Simulation summary

GdIrSi₃ (space group I4mm, tetragonal)
functional: DFT-r2SCAN
cell volume per atom: 17.2 Å³ per atom

LiSi₂B (space group P4₂/nmc, tetragonal)
functional: DFT-PBEsol
cell volume per atom: 12.7 Å³ per atom

Ir₁₋ₓCoₓ (x = 0.508) (space group Fm3̄m, cubic), randomly substituted solid solution
functional: DFT-r2SCAN
cell volume per atom: 12.7 Å³ per atom

YCuSnSe₂S (space group Cc, monoclinic), +2.4% (100) biaxial strain
functional: DFT-PBEsol
cell volume per atom: 23.2 Å³ per atom

HoIr (space group Pm3̄m, cubic)
functional: r2SCANh
cell volume per atom: 19.4 Å³ per atom
measured: volume = 19.36 Å³/atom (diffraction)

Rb₂Pb(SeO₄)₂ (space group R3̄m, rhombohedral)
functional: DFT-r2SCAN
cell volume per atom: 16.3 Å³ per atom

Ba₂LuAsO₆ (space group Fm3̄m, cubic)
functional: DFT-r2SCAN
cell volume per atom: 13.5 Å³ per atom

ullmannite-type PdSbS (space group P2₁3, cubic)
functional: DFT-r2SCAN
cell volume per atom: 20.3 Å³ per atom

TiO₂(H)
functional: DFT-HSE06
cell volume per atom: 12.7 Å³ per atom
measured: TiO2 (P42/mnm): volume = 10.39 Å³/atom (diffraction)

In3AsSe3 (space group Cm)
functional: r2SCAN+rVV10
cell volume per atom: 29.2 Å³ per atom

Th₂S₃F₂ (space group Ia3̄d, cubic)
functional: DFT-r2SCAN
cell volume per atom: 21.0 Å³ per atom

CaTa₄Se₈ (space group R3̄m, rhombohedral)
functional: DFT-r2SCAN
cell volume per atom: 24.0 Å³ per atom

B5C2 (space group P21/c)
functional: DFT-r2SCAN
cell volume per atom: 7.0 Å³ per atom

HfSn2GeO8 (space group Pmmm)
functional: DFT-PBEsol
cell volume per atom: 11.6 Å³ per atom

ZnAl₂SiN₄ (space group I4̄2m, tetragonal)
functional: DFT-PBEsol
cell volume per atom: 10.3 Å³ per atom

NbFe₃Ni₁₂ (space group Im3̄m, cubic)
functional: DFT-r2SCAN
cell volume per atom: 11.2 Å³ per atom